Computed values

Mg₂La₄TlGaN₂ (I4/mmm) | HISS | K0 77 GPa
ZnIn5O8 (F-43m), (111) surface | r2SCAN+rVV10 | surface energy per unit area 0.87 J m-2
Pb4SSe2Te (F222), +3% biaxial strain in the (110) plane | PET-OMAD-S (machine-learned potential) | V/N 30.2 Å3/atom
Y₂Ag₁₅Zn₂ (R3̄m) | r2SCAN | Vzz(Y) 1.19 ×10²¹ V/m² | EFG asymmetry parameter η at the Y site 0.00 | Vzz(Zn) -0.64 ×10²¹ V/m² | EFG asymmetry parameter η at the Zn site 0.00 | absolute value of eQV_zz/h at the zinc nucleus 1.89 MHz | Zn NQR frequency ν_NQR (highest line) 0.566 MHz
C₇H₆Cl₄N₂O₂ (Cc) | r2SCAN+D3(BJ) | V/N 13.0 Å3/atom [experimental value: volume 13.28 Å³/atom (295 K, diffraction)]
AuAlCr4S8 (F-43m) | r2SCAN shifted to the HSE06 gap | α_direct at λ = 589 nm 1.8 per μm | η_max of an ideal 0.5 μm thick solar cell (direct transitions only) 20.9 %
Cr2RhB2 (Immm) | r2SCAN | average Bader volume per Cr atom 10.1 Å^3 | average Bader volume per Rh atom 15.5 Å^3 | average Bader volume per B atom 8.2 Å^3
Y6GeC2Se3 (C2/m) | r2SCAN | small-sphere absorption in water over the 400–700 nm range 13 μm²/μm³ | small-sphere absorption in water over the 700–1350 nm range 5.1 μm²/μm³